DFT results

crystal; space group; functional; result; lab value
Ga₃ScZn₂; Cmmm, orthorhombic; r2SCAN; "elastic modulus c44 56.7 GPa; elastic modulus c55 53.4 GPa; elastic modulus c66 54.4 GPa"; -
C₁₄H₁₄CuN₄O₈; P1̄, triclinic; r2SCAN+rVV10; "elastic modulus c24 0.8 GPa; elastic modulus c25 -2.9 GPa; elastic modulus c26 -2.0 GPa; elastic modulus c34 -10.6 GPa; elastic modulus c35 -8.3 GPa; elastic modulus c36 -0.4 GPa"; -
GeHfMn; P4/nmm, tetragonal; r2SCAN; "elastic modulus c11 168 GPa; elastic modulus c12 50.0 GPa; elastic modulus c13 22.4 GPa; elastic modulus c33 206 GPa; elastic modulus c44 74.4 GPa; elastic modulus c66 121 GPa"; -
delafossite copper(I) ferrite; -; r2SCAN+U; "elastic modulus c11 221 GPa; elastic modulus c12 82.7 GPa; elastic modulus c13 120 GPa; elastic modulus c33 465 GPa; elastic modulus c44 25.0 GPa; elastic modulus c14 -0.4 GPa"; C12 110 GPa (100 K, ultrasonic sound velocity)
Gd₃O₇Ta; Cmcm, orthorhombic; r2SCAN; "elastic modulus c44 81.1 GPa; elastic modulus c55 113 GPa; elastic modulus c66 81.4 GPa"; -
TaV5Ir2; P-4m2; r2SCAN; "elastic modulus c11 492 GPa; elastic modulus c12 140 GPa; elastic modulus c13 138 GPa; elastic modulus c33 474 GPa; elastic modulus c44 108 GPa; elastic modulus c66 110 GPa"; -
Rh₂Sc₃Y₂; C2/m, monoclinic; r2SCAN; "elastic modulus c11 96.3 GPa; elastic modulus c12 55.0 GPa; elastic modulus c13 49.8 GPa; elastic modulus c22 98.9 GPa; elastic modulus c23 61.7 GPa; elastic modulus c33 92.2 GPa"; -
Al₃CrO₈Zn₂; R3̄m, rhombohedral; r2SCAN+U; "elastic modulus c11 362 GPa; elastic modulus c12 131 GPa; elastic modulus c13 122 GPa; elastic modulus c33 405 GPa; elastic modulus c44 90.8 GPa; elastic modulus c14 31.6 GPa"; -
AgHg₂InSe₄; Cm, monoclinic; r2SCAN+rVV10; "elastic modulus c44 10.7 GPa; elastic modulus c55 13.4 GPa; elastic modulus c66 10.8 GPa; elastic modulus c15 8.7 GPa; elastic modulus c25 0.7 GPa; elastic modulus c35 1.2 GPa"; -
CrH2P3O10; P21/c; r2SCAN+U; "elastic modulus c44 30.6 GPa; elastic modulus c55 23.4 GPa; elastic modulus c66 43.0 GPa; elastic modulus c15 -11.3 GPa; elastic modulus c25 -0.8 GPa; elastic modulus c35 -13.7 GPa"; -
B₄Ru₆YZr; Pmmm, orthorhombic; r2SCAN; "elastic modulus c11 430 GPa; elastic modulus c12 151 GPa; elastic modulus c13 171 GPa; elastic modulus c22 390 GPa; elastic modulus c23 205 GPa; elastic modulus c33 385 GPa"; -
Mn2TiS6; C2/m; r2SCAN+rVV10; "elastic modulus c11 42.2 GPa; elastic modulus c12 18.4 GPa; elastic modulus c13 42.3 GPa; elastic modulus c22 148 GPa; elastic modulus c23 18.2 GPa; elastic modulus c33 65.9 GPa"; -
Rb2CoS2; Ibam; r2SCAN+rVV10; "elastic modulus c11 43.4 GPa; elastic modulus c12 20.2 GPa; elastic modulus c13 18.1 GPa; elastic modulus c22 53.5 GPa; elastic modulus c23 11.5 GPa; elastic modulus c33 65.2 GPa"; -
CaGaInPt; C2/m, monoclinic; r2SCAN; "elastic modulus c11 97.8 GPa; elastic modulus c12 54.2 GPa; elastic modulus c13 39.3 GPa; elastic modulus c22 139 GPa; elastic modulus c23 78.8 GPa; elastic modulus c33 104 GPa"; -
V3W3Al2; R32; r2SCAN; "elastic modulus c11 340 GPa; elastic modulus c12 141 GPa; elastic modulus c13 160 GPa; elastic modulus c33 348 GPa; elastic modulus c44 106 GPa; elastic modulus c14 31.6 GPa"; -
Pr6RuBr10; P-1; r2SCAN+rVV10; "elastic modulus c44 11.7 GPa; elastic modulus c55 9.8 GPa; elastic modulus c66 9.6 GPa; elastic modulus c14 1.6 GPa; elastic modulus c15 0.7 GPa; elastic modulus c16 -1.3 GPa"; -
AsMg₃Pd₄; R3̄m, rhombohedral; r2SCAN; "elastic modulus c11 173 GPa; elastic modulus c12 90.2 GPa; elastic modulus c13 75.6 GPa; elastic modulus c33 197 GPa; elastic modulus c44 21.4 GPa; elastic modulus c14 -17.6 GPa"; -
kappa-Hf₉Mo₄Ni; -; r2SCAN; "elastic modulus c11 216 GPa; elastic modulus c12 106 GPa; elastic modulus c13 116 GPa; elastic modulus c33 232 GPa; elastic modulus c44 55.3 GPa"; -
As₆Ca₃YZr₂; C2/m, monoclinic; r2SCAN; "elastic modulus c44 54.2 GPa; elastic modulus c55 53.7 GPa; elastic modulus c66 44.3 GPa; elastic modulus c15 -19.2 GPa; elastic modulus c25 19.7 GPa; elastic modulus c35 0.1 GPa"; -
P2Se2O9; Cc; r2SCAN; "elastic modulus c44 41.8 GPa; elastic modulus c55 36.4 GPa; elastic modulus c66 54.9 GPa; elastic modulus c15 -11.5 GPa; elastic modulus c25 2.9 GPa; elastic modulus c35 0.1 GPa"; -
BaHfO₈V₂; P3̄m1, trigonal; r2SCAN; "elastic modulus c11 138 GPa; elastic modulus c12 69.3 GPa; elastic modulus c13 37.6 GPa; elastic modulus c33 98.6 GPa; elastic modulus c44 28.5 GPa; elastic modulus c14 11.4 GPa"; -
N₂OSrTa; C2/m, monoclinic; r2SCAN; elastic modulus c46 13.3 GPa; -
FeO₆TeZn₂; P1, triclinic; r2SCAN+U; "elastic modulus c44 43.3 GPa; elastic modulus c55 39.2 GPa; elastic modulus c66 67.0 GPa; elastic modulus c14 -4.2 GPa; elastic modulus c15 15.1 GPa; elastic modulus c16 -5.2 GPa"; -
SiTe₂Y₃; Immm, orthorhombic; r2SCAN+rVV10; "elastic modulus c11 120 GPa; elastic modulus c12 18.8 GPa; elastic modulus c13 57.7 GPa; elastic modulus c22 175 GPa; elastic modulus c23 24.0 GPa; elastic modulus c33 111 GPa"; -